DFT results

With r2SCAN, we obtain for KBaCaPt (space group P3m1) a volume of 46.5 Å³/atom.
With r2SCAN, we obtain for Fe4Co2BP2 (space group Amm2) a volume of 10.3 Å³/atom.
With r2SCAN, we obtain for AgCu2Sn (space group P-6m2) a volume of 17.7 Å³/atom.
Calculations on cesium silver indium chloride double perovskite with r2SCAN yield a volume of 29.0 Å³/atom. Measurements on it find a volume of 28.68 Å³/atom (213 K, diffraction).
With r2SCAN+D4, we obtain for C6H3N2Br5 (space group P1) a volume of 18.6 Å³/atom.
With r2SCAN, we obtain for Eu2CdZn (space group Fm-3m) a volume of 27.9 Å³/atom.
With r2SCAN+rVV10, we obtain for TlNbSe2 (space group P-6m2) a volume of 24.6 Å³/atom.
With PBE, we obtain for Sr(HF2)F (space group P4/nmm) a volume of 14.2 Å³/atom.
Calculations on CsCl-type ScAg with PBE yield a volume of 20.3 Å³/atom. Experiment gives it a volume of 19.86 Å³/atom (diffraction).
With LDA, we obtain for B3 beryllium selenide (8 GPa) a volume of 15.2 Å³/atom.
Calculations on fluorite calcium fluoride (-1% biaxial strain parallel to (001)) with PET-OMat-S (machine-learned potential) yield a volume of 13.8 Å³/atom. When unstrained CaF2 (Fm-3m) is measured, the volume is 13.58 Å³/atom (diffraction).
Calculations on fcc elemental silver with PBEsol yield a volume of 16.7 Å³/atom. In the lab, it shows a volume of 17.06 Å³/atom (diffraction).
With PBE, we obtain for ScMgPt2 (space group Fm-3m) a volume of 17.0 Å³/atom.
Calculations on cesium auride (space group Pm-3m) with PBEsol yield a volume of 35.7 Å³/atom. As measured, it has a volume of 38.71 Å³/atom (diffraction).
Calculations on Na5Mg (space group P-62m) with PBEsol yield a volume of 32.4 Å³/atom.
Calculations on ordered Zr0.5Ti1.5N (space group Amm2) with PET-OMat-S (machine-learned potential) yield a volume of 13.4 Å³/atom.